Calculated properties

Crystal	Symmetry	System	Theory	Remark	Result	measured
AlVO4	F-43m	-	B1WC	-	lowest optical phonon frequency at Γ (imaginary shown as negative) 36.17 cm-1	-
Np3SrK4O12	Im-3m	-	DFT-r2SCAN	-	magnitude of the spin contribution to the neptunium magnetic moment in the presence of SOC 0.88 μB	-
Cd3MgO4	P-43m	native Mg interstitial, defect formation energy minimized over growth conditions	r²SCAN with HSE06 band edges	further charges may be stable	defect formation energy with E_F halfway between the VBM and CBM -0.50 eV	-
PbRhSr	C2/m	-	DFT-r2SCAN	-	imaginary part of the interband dielectric function at 3 eV 8.4; imaginary part of the interband dielectric function at 5 eV 5.7	-
WTeSe/HfNBr vdW heterojunction	-	-	r²SCAN+rVV10 with HSE06 band edges	this method failed a lab check: barrier for holes	barrier height for holes going from HfNBr to WTeSe -1.618 eV	-
CoSr2SbO6	I4/mmm	-	DFT-HSE06	-	calculated E_gap 2.79 eV	-
Sn2CSi	P-6m2	-	SevenNet-l3i5 (machine-learned potential)	-	lowest optical phonon frequency at Γ (imaginary shown as negative) 42.67 cm-1	-
Cu2Pd	C2/m	-	DFT-r2SCAN	-	unscreened Drude plasma frequency ħω_p 6.34 eV; lowest bare plasma energy over all polarisations 6.06 eV; plasmonic quality factor −ε_1/ε_2 at 633 nm 0.58; solar absorptance α_s (opaque) 33 %; visible light transmittance of a 10 nm film 28 %; width of the photon-energy range with hyperbolic dispersion 0.00 eV	-
FeRh2	I4/mmm	-	DFT-r2SCAN	-	G-modulus 104 GPa; Young modulus 270 GPa	-
Al6ZnAu2	Immm	-	DFT-r2SCAN	-	occupation n_5d per Au atom 9.5; centroid of the occupied Au 5d PDOS (E_F = 0) -6.45 eV; occupation n_3d per Zn atom 9.9; centroid of the occupied Zn 3d PDOS (E_F = 0) -8.16 eV; occupation n_3p per Al atom 2.3; centroid of the occupied Al 3p PDOS (E_F = 0) -3.83 eV	-
La3Si3Cl2	C2/m	-	r²SCAN + spin-orbit coupling	The undoped crystal's own electrons and holes change the coefficient by 10 μV/K or more up to 10²¹ per cm³ at 300 K, up to 10²¹ at 600 K and up to 10²¹ at 900 K, and the second set's often at heavier doping and lower temperature too. Those values, of which some even have their sign reversed, hang on the overlap, and on giving electrons and holes the same relaxation time. r2SCAN can close a real gap. HSE06 gives these bands no gap	undoped σ/τ along the least conducting axis at 300 K 7.7 ×10¹⁸ per Ω m s; undoped σ/τ along the least conducting axis at 600 K 6.9 ×10¹⁸ per Ω m s; undoped σ/τ along the least conducting axis at 900 K 6.4 ×10¹⁸ per Ω m s	-
YPtSb	F-43m	-	DFT-r2SCAN	-	ΔE_f -1.37 eV per atom	-
Zn4Ni3Mg	P4/mmm	-	DFT-r2SCAN	-	wavelength of the dip in reflectivity 530 nm; dip reflectance 43 %	-
Ho2Te5	Cmcm	-	r²SCAN+rVV10	-	wavelength of the dip in reflectivity 510 nm; dip reflectance 24 %	-
MoNi2	P63/mmc	-	EAM (force field)	-	atomic volume 12.8 Å³ per atom	-
Cs3Tb2DyS6	C2/m	Cs on Tb's site	r²SCAN+rVV10 with HSE06 band edges	further charges may be stable	no-phonon line energy for electron trapping by the defect in charge state -1 1.83 eV; lattice relaxation energy for electron capture by the -1 charge state 0.51 eV; mean energy of the phonons coupled to electron capture by a center of charge -1 20 meV; Huang–Rhys factor S (lower bound, electron capture, q = -1) 25.6; classical electron capture barrier ΔE_b (initial charge -1) 0.86 eV; free-to-bound emission peak (radiative electron capture, initial q = -1) 1.32 eV	-
In2Ti4CN	P-3m1	-	DFT-r2SCAN	-	plasma energy ħω_p 3.07 eV; square root of the mean-square Fermi velocity 3.56 ×10⁵ m/s; resistivity–mean free path product (ρλ) 20.9 ×10⁻¹⁶ Ω m²; min. plasma freq. 2.13 eV; Drude plasma energy (maximum over directions) 3.44 eV; best-axis ρλ 16.0 ×10⁻¹⁶ Ω m²	-
SnAl3Zn4Ba2	P-4m2	-	DFT-r2SCAN	-	worst-axis ρ_0λ 30.7 ×10⁻¹⁶ Ω m²	-
IrLa2SrO6	P21/c	-	DFT-r2SCAN	-	C46 -2.4 GPa	-
MgTe2O5	Pbcn	p-type conduction	r²SCAN + spin-orbit coupling	-	S at carrier concentration 1e+18 cm⁻³ and T = 600 K 559 μV K⁻¹; S at carrier concentration 1e+19 cm⁻³ and T = 600 K 362 μV K⁻¹; S at carrier concentration 1e+20 cm⁻³ and T = 600 K 176 μV K⁻¹; S at carrier concentration 1e+21 cm⁻³ and T = 600 K 51 μV K⁻¹	-
Mn2GaAl	P4/mmm	-	DFT-r2SCAN	-	average Bader charge of Mn -0.04 e; average Bader charge of Ga -0.72 e; average Bader charge of Al 0.79 e	-
MgHg3Te4	I-42m	electrons	HSE06 + spin-orbit coupling	-	maximum S²σ/τ at 300 K 0.87 ×10¹⁰ W/(m K² s); maximum S²σ/τ at 600 K 2.4 ×10¹⁰ W/(m K² s); maximum S²σ/τ at 900 K 4.5 ×10¹⁰ W/(m K² s)	-
Sr2B5O9(OH)·H2O	P1	F-for-O substitution, Wyck. 1a, frac. coords. 0.85 0.21 0.21, most defect-favoring growth limit	r²SCAN with HSE06 band edges	-	defect formation energy with E_F halfway between the VBM and CBM 1.72 eV	-
Bi2YBa2	Ibam	-	r²SCAN+rVV10	-	magnetic moment per atom 0.00 μB/atom	-
Pd2MgSb	P4/mmm	-	DFT-r2SCAN	-	lightness (L*) 76; color coordinate a* 7; CIE b* 6; metric chroma C*_ab 9	-
Nb2Ga0.25Sn0.75C	P63/mmc	randomly mixed alloy	DFT-r2SCAN	-	mixing enthalpy 1.4 meV atom⁻¹; regular-solution interaction parameter 0.031 eV per shared site; mass per unit volume 8.13 g/cc; V/V_Vegard − 1 0.0 %	-
K2CN2	C2/m	at 300 K	DFT-r2SCAN	-	100 × F_cubic/F_harmonic at classical thermal displacements 20	-
rock-salt AlN	-	(001) biaxial strain, ε = -1.2%	DFT-r2SCAN	without LO-TO splitting	highest Γ-point phonon frequency 526 cm-1	AlN (F-43m): highest zone-centre phonon = 646 cm⁻¹ (film, infrared spectroscopic ellipsometry)
Sn4Fe4Zr3	Pnma	(001) surface plane	DFT-r2SCAN	-	surface energy σ 1.26 J/m2	-
Ge7SiC8	R3m	pressurized to 1.5 GPa	rev-vdW-DF2	-	average DOS within approximately ±0.4 eV of the Fermi level 0.161 states/eV per atom	-
I4/mmm Ba3In2O6(001) on P63/mmc GaS(0001)	-	-	r²SCAN+rVV10	-	interfacial work of separation 0.34 J/m2; d_min (film–substrate) 3.30 Å; interface dipole potential -0.20 eV	-
TaBa3NaO6	R-3c	K-for-Ba substitution	r²SCAN with HSE06 band edges	-	no. of unpaired electrons for defect charge +1 0.00; no. of unpaired electrons for defect charge 0 1; no. of unpaired electrons for defect charge -1 0.00	-